YSc2S3 (P-3m1, #164) by r2SCAN => elastic constant C33 148.8 GPa, elastic constant C44 84.42 GPa, ν_VRH 0.271, isotropic aggregate VP 6.628 km s⁻¹, polycrystalline transverse sound velocity 3.716 km s⁻¹, Debye temperature (elastic) 463.0 K
GePb10C (P3m1, #156) by PBEsol => elastic constant C33 58.38 GPa, elastic constant C44 8.64 GPa, ν_VRH 0.403, isotropic aggregate VP 2.261 km s⁻¹, polycrystalline transverse sound velocity 0.910 km s⁻¹, Debye temperature (elastic) 93.37 K
In2GaNAs2 (P3m1, #156) by HSE06 => elastic constant C33 165.0 GPa, elastic constant C44 29.65 GPa, ν_VRH 0.306, Vickers hardness predicted by an empirical model 5.178 GPa, isotropic aggregate VP 4.577 km s⁻¹, polycrystalline transverse sound velocity 2.421 km s⁻¹
CrOCl (Pmmn) by HSE06+D3 => elastic constant C33 32.9 GPa, elastic constant C44 14.5 GPa, elastic constant C66 65.6 GPa
Zr6Ge2N (P-31m, #162) by HSE06 => elastic constant C33 197.2 GPa, elastic constant C44 23.99 GPa, ν_VRH 0.375, isotropic aggregate VP 4.777 km s⁻¹, polycrystalline transverse sound velocity 2.136 km s⁻¹, Debye temperature (elastic) 262.9 K
orthorhombic OsB2 (Pmmn, #59) by revTPSS => elastic constant C33 814 GPa, elastic constant C44 220 GPa, elastic constant C66 199 GPa
MgZn4S4Te (R3m, #160) by PBEsol => elastic constant C33 119.7 GPa, elastic constant C44 22.15 GPa, ν_VRH 0.318, isotropic aggregate VP 4.936 km s⁻¹, polycrystalline transverse sound velocity 2.552 km s⁻¹, Debye temperature (elastic) 305.8 K
RbKNaAs (P6_3mc, #186) by PBEsol => elastic constant C33 21.97 GPa, elastic constant C44 9.17 GPa, median of the optical transition energies 2.323 eV, ν_VRH 0.248, isotropic aggregate VP 3.214 km s⁻¹, polycrystalline transverse sound velocity 1.860 km s⁻¹
NbAgSi2 (P4/nmm) by r2SCAN => elastic constant C33 221.2 GPa, elastic constant C44 82.22 GPa, ν_VRH 0.273, isotropic aggregate VP 6.189 km s⁻¹, polycrystalline transverse sound velocity 3.457 km s⁻¹, Debye temperature (elastic) 458.8 K
NbGeP (P4/nmm) by HSE06 => elastic constant C33 417.6 GPa, elastic constant C44 81.54 GPa, ν_VRH 0.234, isotropic aggregate VP 6.820 km s⁻¹, polycrystalline transverse sound velocity 4.020 km s⁻¹, Debye temperature (elastic) 529.1 K
K (Im-3m) by r2SCAN+D3 => elastic constant C33 4.2 GPa, elastic constant C44 2.7 GPa, elastic constant C66 2.7 GPa [measured: C44 = 1.88 GPa (cubic, single crystal, 295 K)]
PtNi2Cu5 (I4/mmm) by r2SCAN => elastic constant C33 228.1 GPa, elastic constant C44 105.6 GPa, ν_VRH 0.350, isotropic aggregate VP 4.979 km s⁻¹, polycrystalline transverse sound velocity 2.392 km s⁻¹, Debye temperature (elastic) 352.6 K
AlB2-type MgB2 (P6/mmm, #191) by vdW-DF-cx => elastic constant C33 260 GPa, elastic constant C44 73.3 GPa, elastic constant C66 182 GPa
UO2 (Fm-3m, #225) by r2SCANh => elastic constant C33 391 GPa, elastic constant C44 68.0 GPa, elastic constant C66 68.0 GPa [measured: C44 = 59.7 GPa (experiment of Fritz)]
RhAg7 (Fm-3m, #225) by HSE06 => elastic constant C33 126.4 GPa, elastic constant C44 48.59 GPa, ν_VRH 0.362, isotropic aggregate VP 3.748 km s⁻¹, polycrystalline transverse sound velocity 1.744 km s⁻¹, Debye temperature (elastic) 227.2 K
SnP (R-3m) by r2SCAN+D3(BJ) => elastic constant C33 40.90 GPa, elastic constant C44 13.40 GPa, ν_VRH 0.237
MgTi3Ni4 (R-3m) by PBEsol => elastic constant C33 208.1 GPa, elastic constant C44 51.55 GPa, ν_VRH 0.336, isotropic aggregate VP 5.912 km s⁻¹, polycrystalline transverse sound velocity 2.941 km s⁻¹, Debye temperature (elastic) 415.0 K
NaCl-type YbTe by r2SCANh => elastic constant C33 103 GPa, elastic constant C44 21.9 GPa, elastic constant C66 21.9 GPa
ZrTi2Ni3Si3 (P3m1, #156) by PBEsol => elastic constant C33 292.9 GPa, elastic constant C44 92.54 GPa, ν_VRH 0.259, isotropic aggregate VP 7.220 km s⁻¹, polycrystalline transverse sound velocity 4.115 km s⁻¹, Debye temperature (elastic) 556.5 K
Pd2Cu3In3 (P-62m) by HSE06 => elastic constant C33 132.1 GPa, elastic constant C44 67.26 GPa, ν_VRH 0.339, isotropic aggregate VP 4.140 km s⁻¹, polycrystalline transverse sound velocity 2.044 km s⁻¹, Debye temperature (elastic) 266.5 K
Y2ZrCu3 (P-3m1) by PBEsol => elastic constant C33 130.4 GPa, elastic constant C44 29.08 GPa, directionally averaged bare plasma frequency 3.968 eV, basal-plane Drude plasma energy ħω_p 4.167 eV, intraband plasma frequency ωp (E ∥ c) 3.535 eV, directionally averaged resistivity–mean free path product 10.75 10⁻¹⁶ Ω m²
Nb3C2P (P6_3/mmc, #194) by PBEsol => elastic constant C33 429.9 GPa, elastic constant C44 214.8 GPa, ν_VRH 0.251, isotropic aggregate VP 8.034 km s⁻¹, polycrystalline transverse sound velocity 4.631 km s⁻¹, Debye temperature (elastic) 660.1 K
Rb3HCl2 (P-3m1) by PBEsol => elastic constant C33 22.41 GPa, elastic constant C44 11.18 GPa, ν_VRH 0.266, isotropic aggregate VP 2.961 km s⁻¹, polycrystalline transverse sound velocity 1.672 km s⁻¹, Debye temperature (elastic) 173.9 K
BaMg4GeSi2 (P4/mmm, #123) by r2SCAN => elastic constant C33 108.4 GPa, elastic constant C44 50.78 GPa, ν_VRH 0.165, isotropic aggregate VP 5.991 km s⁻¹, polycrystalline transverse sound velocity 3.793 km s⁻¹, Debye temperature (elastic) 437.7 K